First-principles data

formula	symmetry	method	result	measured
Pt₂AuSn₆	P-31m	r2SCAN meta-GGA	energy above the convex hull 61 meV per atom; cohesive energy per atom 4.08 eV per atom; density of states at the Fermi level 0.43 per eV per atom; band value of the electronic specific heat coefficient 9.00 mJ/(mol K²); calculated density 9.59 g/cm^3; ΔHf (incl. SOC) -0.258 eV per atom	-
Y₃CoZn₂	Pnma	r2SCAN meta-GGA	energy above the convex hull 29 meV per atom; cohesive energy per atom 3.61 eV per atom; density of states at the Fermi level 0.57 per eV per atom; band value of the electronic specific heat coefficient 8.10 mJ/(mol K²); calculated density 5.76 g/cm^3	-
RbPdAs	C2/m	r2SCAN+rVV10	energy above the convex hull 38 meV per atom; cohesive energy per atom 3.27 eV per atom; density of states at the Fermi level 0.36 per eV per atom; band value of the electronic specific heat coefficient 2.52 mJ/(mol K²); calculated density 5.66 g/cm^3	-
Ba2SrGaO	P4/mmm	r2SCAN+rVV10	energy above the convex hull 70 meV per atom; cohesive energy per atom 3.81 eV per atom; density of states at the Fermi level 0.33 per eV per atom; band value of the electronic specific heat coefficient 3.90 mJ/(mol K²); calculated density 4.98 g/cm^3	-
BaAg₂BSe₄	I-42m	r2SCAN meta-GGA	energy above the convex hull 4 meV per atom; cohesive energy per atom 3.75 eV per atom; density of states at the Fermi level 0.47 per eV per atom; band value of the electronic specific heat coefficient 8.80 mJ/(mol K²); calculated density 5.98 g/cm^3	-
CaLaMg4Pt2	Amm2	r2SCAN meta-GGA	energy above the convex hull 7 meV per atom; cohesive energy per atom 3.74 eV per atom; density of states at the Fermi level 0.59 per eV per atom; band value of the electronic specific heat coefficient 11.04 mJ/(mol K²); calculated density 5.99 g/cm^3; ΔHf (incl. SOC) -0.694 eV per atom	-
Cu₂HfIn	Fm-3m	r2SCAN meta-GGA	energy above the convex hull 0.0 meV per atom; cohesive energy per atom 4.35 eV per atom; density of states at the Fermi level 0.30 per eV per atom; band value of the electronic specific heat coefficient 2.84 mJ/(mol K²); calculated density 10.91 g/cm^3; ΔHf (incl. SOC) -0.211 eV per atom	-
Ti₂CoIr₂CuIn₂	P-4m2	r2SCAN meta-GGA	energy above the convex hull 54 meV per atom; cohesive energy per atom 5.09 eV per atom; density of states at the Fermi level 0.55 per eV per atom; band value of the electronic specific heat coefficient 10.40 mJ/(mol K²); calculated density 11.28 g/cm^3; ΔHf (incl. SOC) -0.452 eV per atom	-
YAgAuZn	F-43m	r2SCAN meta-GGA	energy above the convex hull 108 meV per atom; cohesive energy per atom 3.42 eV per atom; density of states at the Fermi level 0.54 per eV per atom; band value of the electronic specific heat coefficient 5.08 mJ/(mol K²); calculated density 9.81 g/cm^3; ΔHf (incl. SOC) -0.464 eV per atom	-
Na₂U₂ZrS₆	C2/m	r2SCAN meta-GGA	energy above the convex hull 43 meV per atom; cohesive energy per atom 5.09 eV per atom; density of states at the Fermi level 0.12 per eV per atom; band value of the electronic specific heat coefficient 3.0 mJ/(mol K²); calculated density 4.94 g/cm^3; ΔHf (incl. SOC) -1.766 eV per atom	-
Sc12Fe6Al	Im-3	r2SCAN meta-GGA	energy above the convex hull 110 meV per atom; cohesive energy per atom 4.24 eV per atom; density of states at the Fermi level 0.90 per eV per atom; band value of the electronic specific heat coefficient 40.1 mJ/(mol K²); calculated density 4.02 g/cm^3	-
Fe₂NiPt₃	Cmmm	r2SCAN meta-GGA	energy above the convex hull 8 meV per atom; cohesive energy per atom 5.48 eV per atom; density of states at the Fermi level 0.73 per eV per atom; band value of the electronic specific heat coefficient 10.32 mJ/(mol K²); calculated density 15.29 g/cm^3; ΔHf (incl. SOC) -0.296 eV per atom	-
CsCuSbSe₃	P2₁/m	r2SCAN+rVV10	energy above the convex hull 47 meV per atom; cohesive energy per atom 3.23 eV per atom; density of states at the Fermi level 0.57 per eV per atom; band value of the electronic specific heat coefficient 8.04 mJ/(mol K²); calculated density 5.23 g/cm^3; ΔHf (incl. SOC) -0.591 eV per atom	-
GdPdAl	P-62m	r2SCAN meta-GGA	energy above the convex hull 11 meV per atom; cohesive energy per atom 4.76 eV per atom; density of states at the Fermi level 0.55 per eV per atom; band value of the electronic specific heat coefficient 3.87 mJ/(mol K²); calculated density 7.97 g/cm^3	-
La6Sn2CN	Fm-3m	r2SCAN meta-GGA	energy above the convex hull 0.0 meV per atom; cohesive energy per atom 5.13 eV per atom; density of states at the Fermi level 0.56 per eV per atom; band value of the electronic specific heat coefficient 13.3 mJ/(mol K²); calculated density 6.61 g/cm^3; ΔHf (incl. SOC) -0.884 eV per atom	-
Sc₄SbPTe₂	P2/m	r2SCAN meta-GGA	energy above the convex hull 57 meV per atom; cohesive energy per atom 4.71 eV per atom; density of states at the Fermi level 0.50 per eV per atom; band value of the electronic specific heat coefficient 9.52 mJ/(mol K²); calculated density 5.13 g/cm^3; ΔHf (incl. SOC) -1.381 eV per atom	-
La₂Cu₄Ga₃Si	P-4m2	r2SCAN meta-GGA	energy above the convex hull 50 meV per atom; cohesive energy per atom 4.14 eV per atom; density of states at the Fermi level 0.48 per eV per atom; band value of the electronic specific heat coefficient 11.3 mJ/(mol K²); calculated density 7.09 g/cm^3	-
YMg2Cu9	P63/mmc	r2SCAN meta-GGA	energy above the convex hull 0.0 meV per atom; cohesive energy per atom 3.72 eV per atom; density of states at the Fermi level 0.39 per eV per atom; band value of the electronic specific heat coefficient 10.9 mJ/(mol K²); calculated density 6.89 g/cm^3	Sommerfeld coefficient = 15 mJ/(mol K²) (roughly, below 9 K, from the specific heat, on a single crystal)
DyRh₂Zn₂₀	Fd-3m	r2SCAN meta-GGA	energy above the convex hull 1 meV per atom; density of states at the Fermi level 0.24 per eV per atom; band value of the electronic specific heat coefficient 12.9 mJ/(mol K²); calculated density 8.08 g/cm^3	-
Y₂HfIr₄Si₃	P-4m2	r2SCAN meta-GGA	energy above the convex hull 22 meV per atom; cohesive energy per atom 6.83 eV per atom; density of states at the Fermi level 0.36 per eV per atom; band value of the electronic specific heat coefficient 8.5 mJ/(mol K²); calculated density 11.41 g/cm^3; ΔHf (incl. SOC) -1.111 eV per atom	-
Hf6AuSb2	P-62m	r2SCAN meta-GGA	energy above the convex hull 0.0 meV per atom; cohesive energy per atom 5.70 eV per atom; density of states at the Fermi level 0.55 per eV per atom; band value of the electronic specific heat coefficient 11.61 mJ/(mol K²); calculated density 13.02 g/cm^3; ΔHf (incl. SOC) -0.535 eV per atom	-
ScTiAg	Cmcm	r2SCAN meta-GGA	energy above the convex hull 105 meV per atom; cohesive energy per atom 3.93 eV per atom; density of states at the Fermi level 0.80 per eV per atom; band value of the electronic specific heat coefficient 5.67 mJ/(mol K²); calculated density 5.85 g/cm^3	-
RuCu₂Al₃	P4/mmm	r2SCAN meta-GGA	energy above the convex hull 37 meV per atom; cohesive energy per atom 4.61 eV per atom; density of states at the Fermi level 0.17 per eV per atom; band value of the electronic specific heat coefficient 2.40 mJ/(mol K²); calculated density 6.54 g/cm^3	-
Ba₈Ag₂Ga	Cm	r2SCAN meta-GGA	energy above the convex hull 67 meV per atom; cohesive energy per atom 2.38 eV per atom; density of states at the Fermi level 0.89 per eV per atom; band value of the electronic specific heat coefficient 23.2 mJ/(mol K²); calculated density 4.19 g/cm^3	-
U	Cmcm	r2SCAN meta-GGA	energy above the convex hull 0.0 meV per atom; cohesive energy per atom 5.46 eV per atom; density of states at the Fermi level 1.90 per eV per atom; band value of the electronic specific heat coefficient 4.48 mJ/(mol K²); calculated density 20.17 g/cm^3	cohesive energy = 5.42 eV per atom (heat of atomization), Sommerfeld coefficient = 10 mJ/(mol K²) (low-temperature calorimetry), density = 19.05 g/cm³
Sr₃YPt₈	R3m	r2SCAN meta-GGA	energy above the convex hull 31 meV per atom; cohesive energy per atom 5.56 eV per atom; density of states at the Fermi level 0.83 per eV per atom; band value of the electronic specific heat coefficient 23.4 mJ/(mol K²); calculated density 13.51 g/cm^3; ΔHf (incl. SOC) -0.954 eV per atom	-
Rh4B3	R-3m	r2SCAN meta-GGA	energy above the convex hull 0.0 meV per atom; cohesive energy per atom 6.16 eV per atom; density of states at the Fermi level 0.43 per eV per atom; band value of the electronic specific heat coefficient 7.14 mJ/(mol K²); calculated density 9.65 g/cm^3	-
Mg4Rh2In5	P2/m	r2SCAN meta-GGA	energy above the convex hull 71 meV per atom; cohesive energy per atom 2.98 eV per atom; density of states at the Fermi level 0.40 per eV per atom; band value of the electronic specific heat coefficient 10.3 mJ/(mol K²); calculated density 6.40 g/cm^3	-
La₄SI₅	C2/m	r2SCAN+rVV10	energy above the convex hull 0.0 meV per atom; cohesive energy per atom 4.50 eV per atom; density of states at the Fermi level 0.29 per eV per atom; band value of the electronic specific heat coefficient 6.9 mJ/(mol K²); calculated density 5.63 g/cm^3; ΔHf (incl. SOC) -1.760 eV per atom	-
LaMo2B6	Immm	r2SCAN meta-GGA	energy above the convex hull 67 meV per atom; cohesive energy per atom 6.33 eV per atom; density of states at the Fermi level 0.33 per eV per atom; band value of the electronic specific heat coefficient 6.93 mJ/(mol K²); calculated density 6.80 g/cm^3	-
Y6Se3S2	C2/m	r2SCAN meta-GGA	energy above the convex hull 7 meV per atom; cohesive energy per atom 5.40 eV per atom; density of states at the Fermi level 0.44 per eV per atom; band value of the electronic specific heat coefficient 11.6 mJ/(mol K²); calculated density 5.22 g/cm^3	-
NiAs-type IrSn	-	r2SCAN meta-GGA	energy above the convex hull 0.0 meV per atom; cohesive energy per atom 5.45 eV per atom; density of states at the Fermi level 0.37 per eV per atom; band value of the electronic specific heat coefficient 1.74 mJ/(mol K²); calculated density 13.3 g/cm^3; ΔHf (incl. SOC) -0.228 eV per atom	-